compound; space group; system; functional; cell volume per atom [Å3/atom]; experimental value
CaMgGa2; Fm-3m; -; r2SCAN meta-GGA; 21; -
AgK3Se4; Immm, #71; -; r2SCAN+rVV10; 31; -
C2ScTa; R-3m, #166; -; r2SCAN meta-GGA; 12; -
Li2Sc2STe3; C2; -; r2SCAN meta-GGA; 31; -
Sc3CuO6; P-1; -1.5% biaxial strain in the (010) plane; DFT-LDA; 10; -
Ba3IrO6; C2/m, #12; -; MACE-MPA-0 (machine-learned potential); 18; -
TiRu2PtAl2; Cmmm; -; DFT (PBEsol); 14; -
dimanganese arsenide; P4/nmm, #129; +2% [100] uniaxial strain; PET-OMat-S (machine-learned potential); 14; unstrained Mn2As (P4/nmm): volume 14.86 Å³/atom (diffraction)
Cd2Zn3O5; Pna21; -; r2SCAN meta-GGA; 13; -
palladium silicide; P4/nmm, #129; -; MACE-MPA-0 (machine-learned potential); 15; Pd2Si (P-62m): volume 13.94 Å³/atom (diffraction)
CoGa4Sm; Cmcm, #63; -; r2SCAN meta-GGA; 17; volume 17.32 Å³/atom (293 K, diffraction)
CCa2; P42/mnm, #136; -; r2SCAN+rVV10; 24; -